First-principles data

CaMgAg (space group Pnma) by DFT (r2SCAN) => density 3.84 g/cm³, energy above competing phases -18 meV/atom, cohesive energy 2.49 eV/atom, states at Fermi level 0.50 per eV per atom
CsKAu₂ (space group Fm3̄m) by hybrid DFT (HSE06) => computed band gap 0.50 eV
YRu₂Si₂ (space group I4/mmm) by DFT (r2SCAN) => resistivity times mean free path, ρλ (along c) 10.02 10⁻¹⁶ Ω m²
Be₁₁C₄N₂ (space group C2/m) by diffusion Monte Carlo on cohesion (with LDA's fixed nodes) => cohesive energy by diffusion Monte Carlo 5.07 eV per atom
Sr₂PdSe₃ (space group Immm) by DFT (LDA) => density of states within about 0.2 eV of the Fermi level 0.519 states/eV per atom
zinc-blende gallium arsenide (space group F4̄3m), uniaxial strain ∥ [110]: -0.5% by DFT (PBEsol) => bulk modulus 71 GPa; vs measured: unstrained GaAs (F-43m): bulk modulus 74.8 GPa
KTh₂Se₆ (space group I4/mmm) by r2SCAN+rVV10 => volume 26.9 Å³/atom
aluminum diboride (space group P6/mmm) by PET-OMAD-S (machine-learned potential) => bulk modulus 185 GPa; vs measured: bulk modulus 170 GPa
ferrous chloride (space group R3̄m) by DFT (r2SCAN) => net moment 1.33 μB/atom; vs measured: saturation moment per atom 1.467 μB (single crystal, in a saturating field, 4.2 K, saturation magnetisation above the metamagnetic transition)
LiMg₂Tl (space group Fm3̄m) by DFT (r2SCAN) => phonon-limited resistivity at 300 K along the best direction in r2SCAN 29.29 μΩ cm, ratio of the highest to the lowest resistivity by direction in r2SCAN 1, phonon-limited resistivity at 77 K by Ziman's formula in r2SCAN 5.84 μΩ cm, rise of the phonon-limited resistivity with temperature at 300 K in r2SCAN 0.35 % per K, Drude lifetime of the electrons at 300 K in r2SCAN 10.2 fs, plasma energy in r2SCAN 4.05 eV
La₂ThPO₄ (space group P2/m) by DFT (r2SCAN) => computed band gap 0.55 eV
TaPd₂ (space group Immm) by r2SCAN+rVV10 => volume 15.5 Å³/atom; vs measured: volume 15.36 Å³/atom (diffraction)